Crystal & Space group & Case & expt. & Functional & Remark & Result \\
\hline
thorium silicide Th$_3$Si$_2$ & P4/mbm & - & - & DFT-r2SCAN & - & unscreened plasma energy of free electrons 3.27 eV; least unscreened plasma energy over polarisations 2.73 eV; lowest plasmon 14.70 eV; plasmonic quality −ε1/ε2 at 633 nm 0.33; sunlight absorbed by an opaque piece 36 %; daylight through a 10 nm film 19 % \\
perovskite CaCrO$_3$ & - & (001) surface plane, 5.2 Å thin film & - & PBEsol+DMFT & not the ground state & largest lasting moment of a d shell in the paramagnet 1.879 μB; largest instantaneous moment of a d shell 2.293 μB \\
LuNi$_2$B$_2$C & I4/mmm & - & - & DFT-r2SCAN & - & highest phonon energy 160 meV \\
Ba2SnGeSe5 & Cmc21 & - & - & r²SCAN+rVV10 & - & electrons per atom (filled shells, Ba 5p) 6.0; band centre from the Fermi level (filled shells, Ba 5p) -12.93 eV; electrons per atom (filled shells, Sn 5s) 1.8; band centre from the Fermi level (filled shells, Sn 5s) -5.71 eV; electrons per atom (filled shells, Sn 5p) 1.8; electrons per atom (filled shells, Ge 4s) 1.4 \\
francium thallium chloride FrTl$_3$Cl$_4$ & Cmmm & - & - & r²SCAN+rVV10 & - & electron mass (along c) 0.34 m_e; electron mass (along a) 0.37 m_e; electron mass (along b) 2.2 m_e \\
intermetallic Ti$_3$IrRhIn$_3$ & P$\bar{6}$ & - & - & DFT-PBEsol & - & lowest optical phonon at the zone centre (negative if imaginary) 77.09 cm⁻¹ \\
Cu2SiO4 & I41/amd & double counting: following, bands: pbesol, kelvin: 600 & - & PBEsol+DMFT at 600 K & - & magnetic ions' share of the states at the poorer edge of the gap by DMFT, taken as 0 if there is no gap or a wide band sets it 42 % \\
Ta3CoAl2C & Fd-3m & - & - & DFT-r2SCAN & - & unscreened plasma energy of free electrons 2.31 eV; lowest plasmon 20.54 eV; sunlight absorbed by an opaque piece 45 %; daylight through a 10 nm film 22 %; mean interband ε2 from 800 to 2500 nm 41 \\
FeTiO3 & P1 & - & FeTiO3 (ilmenite, R-3): refractive index = 2.7 (at 589 nm, in the basal plane) & r²SCAN+U and HSE06 & - & electronic permittivity 5.27; ionic permittivity 15.2; refractive index 2.30; birefringence 0.171; reflectance below the gap 0.155; electronic polarisability 7.45 Å³ per formula unit \\
intermetallic Ni$_3$In & Pm$\bar{3}$m & strained +3% in shear between [001] and [110] & unstrained Ni3In (P63/mmc): band gap = 0 eV (a metal, no gap) & DFT-PBEsol & - & calculated band gap 0.00 eV \\
Ga2CrNpO8 & Cmmm & - & - & DFT-r2SCAN & - & energy of formation -2.34 eV/atom \\
Ni$_8$InSn$_8$O$_3$(BO$_3$)$_{15}$ & R3 & - & - & r²SCAN+U & - & calculated band gap 3.49 eV \\